First-principles data

Compound & Space group & Case & Functional & Remark & Result & experiment \\
\hline
NbWCrMn & F-43m & - & DFT (r2SCAN) & - & unscreened Drude ħω_p 3.78 eV; lowest volume plasmon energy E$_p$ 11.30 eV; plasmonic quality factor −ε$_1$/ε$_2$ at 633 nm 0.02; opaque-surface solar absorptance α$_{sol}$ 36 %; daylight transmittance of a 10 nm film 11 %; average interband ε₂ between 800 and 2500 nm 48 & - \\
K$_2$O$_6$OsPa & Fm$\bar{3}$m & - & r2SCAN shifted to the HSE06 gap & - & refractive index n (λ → ∞) 2.32; ion-clamped dielectric constant 5.38; real part of the complex refractive index at 589 nm 2.58; threshold energy for direct absorption of 1 per micrometer 2.64 eV; calculated onset–gap separation (E$_{onset}$ − E$_{gap}$) 0.99 eV; threshold energy for direct absorption of 10 per micrometer 2.70 eV & - \\
AlBa$_2$LiS$_4$ & P2$_1$/m & - & hybrid DFT (HSE06) & - & calculated band-gap energy 3.18 eV & - \\
L10 FeNi & P4/mmm & - & MACE-MPA-0 (machine-learned potential) & not the ground state & formation energy per atom -0.05 eV/atom & - \\
H$_6$Li$_2$O$_6$Pt & P$\bar{3}$ & holes & r2SCAN with spin–orbit coupling & The holes are so heavy that they may hop rather than move in bands, which the calculation assumes & Seebeck coefficient α for a doping density of 1e+18/cm³ at room temperature 819 μV/K; Seebeck coefficient α for a doping density of 1e+19/cm³ at room temperature 621 μV/K; Seebeck coefficient α for a doping density of 1e+20/cm³ at room temperature 422 μV/K; Seebeck coefficient α for a doping density of 1e+21/cm³ at room temperature 222 μV/K & - \\
S$_2$TeTi$_2$ & P2$_1$/m & - & DFT (r2SCAN) & - & magnetic moment per atom 0.00 μB per atom & - \\
CKNTe & Pbcm & - & DFT (PBEsol) & - & direction-averaged optical dielectric constant 3.817; direction-averaged n(0) 1.954 & - \\
K2NpSe3 & C2/m & - & r2SCAN+rVV10 & - & magnetic moment per atom 0.00 μB per atom & - \\
Ba$_4$O$_{12}$Pu$_3$Sr & Im$\bar{3}$m & - & DFT (r2SCAN) & - & saturation magnetic polarisation J$_s$ 0.34 T; spin polarization of the density of states at the Fermi level 100 % & - \\
(11$\bar{2}$0) PRbZn surface & P$\bar{6}$m2 & film thickness 6.1 Å & DFT (PBEsol) & - & E$_{vac}$ − E$_{VBM}$ 3.70 eV & - \\
(101) GeTe$_2$ surface & I$\bar{4}$2d & - & DFT (r2SCAN) & - & surface energy per unit area 0.24 J/m2 & - \\
CaIr$_4$Mg$_8$ & I4/mmm & - & DFT (r2SCAN) & - & elastic constant C$_{11}$ 174 GPa; elastic constant C$_{12}$ 35.2 GPa; elastic constant C$_{13}$ 61.4 GPa; elastic constant C$_{33}$ 177 GPa; elastic constant C$_{44}$ 30.3 GPa; elastic constant C$_{66}$ 29.9 GPa & - \\
Mg$_2$N$_3$Ta & C2/m & - & DFT (r2SCAN) & - & peak center of the strongest Raman line 721 cm-1; area percentage of the strongest Raman peak 47; Raman scattering efficiency S of the strongest mode 1300 ×10⁻⁹ per cm per sr; sum of the scattering efficiencies of all Raman lines 2700 ×10⁻⁹ per cm per sr; average ion-clamped dielectric constant 7.30 & - \\
F$_7$HgRb$_4$ & C2/m & - & DFT (r2SCAN) & - & shortest Hg–F distance 2.07 Å; shortest Rb–F distance 2.70 Å & - \\
VHf2TaC4 & R-3m & Zr substituting for Hf, 1 in 8 & PBEsol+DMFT & - & largest local d moment surviving at long times in the paramagnet 0.160 Bohr magnetons; largest unscreened (instantaneous) d-shell local moment 1.746 Bohr magnetons & - \\
tetragonal SrO$_2$(001)/cubic Mg$_2$Sn(111) & - & - & r2SCAN+rVV10 & - & ideal work of separation (W$_{sep}$) 2.16 J/m2; smallest cross-interface atomic separation 1.94 Å; potential step due to the interface dipole -0.55 eV & - \\
MgNi$_2$O$_4$ & I4$_1$/amd & - & r2SCAN+U & - & volumetric mass density 4.90 g/cm3; E$_{compound}$ − E$_{competing}$ phases 37 meV/atom & - \\
Cu(001)/NiGe(011) & - & - & r2SCAN+rVV10 & - & separation work 2.62 J/m2; work of adhesion (limited to the metal's work of cohesion) 2.62 J/m2; Young–Dupré contact angle 73 °; separation between the metal and substrate slabs 1.68 Å & - \\
lautite (CuAsS) & Pnma & - & AM05 & doubtful: it includes the strain energy of another functional's geometry & formation energy per atom -0.09 eV/atom & formation enthalpy -64.11 kJ/mol (298 K, EMF with Cu+ solid electrolyte) \\
LiSrCuF6 & P312 & +2.25% uniaxial strain along [1-100] & SevenNet-0 (machine-learned potential) & - & lowest optical phonon frequency at Γ (imaginary shown as negative) 82.24 cm-1 & - \\
Na$_4$O$_5$Re & P$\bar{1}$ & - & hybrid DFT (HSE06) & - & maximum absolute local magnetic moment on Re (atomic-sphere integration) 0.42 Bohr magnetons; maximum absolute local magnetic moment on O (atomic-sphere integration) 0.10 Bohr magnetons & - \\
C$_{12}$H$_{12}$AgNO$_3$S & P2$_1$ & - & r2SCAN+rVV10 shifted to the HSE06 gap & - & threshold energy for direct absorption of 1 per micrometer 4.29 eV; calculated onset–gap separation (E$_{onset}$ − E$_{gap}$) 0.41 eV; threshold energy for direct absorption of 10 per micrometer 5.25 eV; 589 nm absorption coefficient due to k-conserving transitions 0.00 per μm; ideal solar cell efficiency η (thickness L = 0.5 μm, direct absorption) 0.0 % & - \\
zinc-blende GeSi & F$\bar{4}$3m & Ge vacancy defect complexed with a Ge vacancy defect (Vac$_{Ge}$–Vac$_{Ge}$), alloy in an ordered configuration & hybrid DFT (HSE06) & v_Ge–v_Ge(0) can rearrange into a lower defect; another spin is within 0.1 eV & net spin moment at charge 0 0 Bohr magnetons & - \\
HHoO$_{12}$P$_4$ & P2$_1$/c & - & DFT (r2SCAN) & - & m$_h$ at 5° to [001] 31 mₑ; hole eff. mass (b direction) 49 mₑ & - \\